Computed values

monoclinic zinc tantalum oxide Zn$_{3}$Ta$_{2}$O$_{8}$ (space group C2/c, monoclinic) by DFT (r2SCAN) → computed least direct gap 4.26 eV, computed band gap with spin-orbit coupling 4.25 eV [experiment: band gap 4.5 eV (powder, UV-Vis diffuse reflectance)]
tetragonal intermetallic VNi$_{9}$Zn$_{2}$ (space group P4/mmm, tetragonal) by DFT (r2SCAN) → states at the Fermi level per eV per atom of its element (V 3d) 0.56, states at the Fermi level per eV per atom of its element (Ni 3d) 0.57, states at the Fermi level per eV per atom of its element (Zn 3d) 0.015
orthorhombic RbOH·H$_{2}$O (space group Cmc2$_{1}$, orthorhombic) by DFT (r2SCAN) → elastic constant (C44) 8.7 GPa, elastic constant (C55) 6.2 GPa, elastic constant (C66) 22.3 GPa
hexagonal zirconium cobalt antimonide Zr$_{5}$CoSb$_{3}$ (space group P6$_{3}$/mcm, hexagonal) by DFT (r2SCAN) → field gradient Vzz (Co) 0.50 ×10²¹ V/m², field gradient's asymmetry (Co) 0.00, quadrupole coupling size (Co) 5.04 MHz, highest NQR line (Co) 1.08 MHz, field gradient Vzz (Sb) -6.62 ×10²¹ V/m², field gradient's asymmetry (Sb) 0.78
trigonal strontium lanthanum palladium arsenide SrLaPd$_{2}$As$_{2}$ (space group P$\bar{3}$m1, trigonal), (11$\bar{2}$0) slab, d$_{slab}$ = 8.6 Å by DFT (r2SCAN) → mean distance to the nearest neighbour 2.682 Å, distance between the film's outermost nuclei 6.656 Å, shortest distance between two atoms 2.460 Å
NdBi2O4Br (space group P4/mmm), Nd vacancy, in the growth that favours it most by r2SCAN with HSE06 band edges (remark: further charges may be stable) → formation energy with Fermi level at valence band top (charge -3) 8.46 eV
tetragonal intermetallic VCuAl (space group P4/nmm, tetragonal), -1% biaxial strain parallel to (100) by BEEF-vdW → volume 14 Å³ per atom
tetragonal beryllium gold gallium selenide Be$_{2}$AuGaSe$_{4}$ (space group I$\bar{4}$2m, tetragonal) by PBEsol+D3(BJ) → bulk modulus 79 GPa
cubic radium titanium oxide RaTiO$_{3}$ (space group Pm$\bar{3}$m, cubic) by hybrid DFT (HSE06) → computed band gap 3.0 eV
tetragonal magnesium niobium oxide Mg$_{4}$NbO$_{5}$ (space group I4/m, tetragonal) by DFT-PBEsol → formation energy -2.3 eV per atom
monoclinic Al$_{3}$GaS$_{4}$Se$_{2}$ (space group Cm, monoclinic) by DFT (r2SCAN) → bulk modulus 33 GPa
SrCaPt2Ge2Si4 (space group Amm2) by WC → density of states within about 0.4 eV of the Fermi level 0.301 states/eV per atom
tetragonal Cd$_{4}$S$_{3}$Te (space group P$\bar{4}$m2, tetragonal) by vdW-DF2 → lowest optical phonon at the zone centre (negative if imaginary) 29.21 cm⁻¹
orthorhombic palladium copper germanide Pd$_{8}$CuGe$_{2}$ (space group Immm, orthorhombic) by DFT (r2SCAN) → mean Bader charge (Pd) -0.16 e, mean Bader charge (Cu) 0.27 e, mean Bader charge (Ge) 0.53 e
melt-quenched amorphous 70.2SiO$_{2}$-12.9Na$_{2}$O-12.9SrO-4.1Y$_{2}$O$_{3}$ (mol%) by r2SCAN with HSE06's shift (remark: a learned potential made the glass) → computed Tauc gap 6.203 eV, refractive index at 633 nm 1.558
melt-quenched amorphous 90.5Ga$_{2}$O$_{3}$-9.5MgO (mol%) by r2SCAN+rVV10 (remark: a learned potential made the glass; this method failed its lab check; its conductivities tend to be low) → Allen-Feldman thermal conductivity (100 K) 0.490 W/(m K), Allen-Feldman thermal conductivity (150 K) 0.660 W/(m K), Allen-Feldman thermal conductivity (200 K) 0.773 W/(m K), Allen-Feldman thermal conductivity (250 K) 0.851 W/(m K), Allen-Feldman thermal conductivity (400 K) 0.974 W/(m K), Allen-Feldman thermal conductivity (500 K) 1.01 W/(m K)